Simulation summary

CsRb$_{3}$K$_{2}$I$_{6}$ [C2/m, monoclinic]
functional: DFT-HSE06
calculated energy band gap: 4.92 eV

CaBiO$_{3}$ [R3, rhombohedral]
functional: DFT-r2SCAN
calculated energy band gap: 2.02 eV

fluorite-type SnO$_{2}$
functional: DFT-HSE06
calculated energy band gap: 1.82 eV
lab value: SnO2 (rutile, P42/mnm): band gap 3.8 eV (powder, UV-vis-NIR diffuse reflectance)

CuAg$_{2}$NbS$_{3}$Te [Cm, monoclinic], Cm ordered phase, 50% dissimilar pairs
functional: DFT-PBEsol
calculated energy band gap: 1.32 eV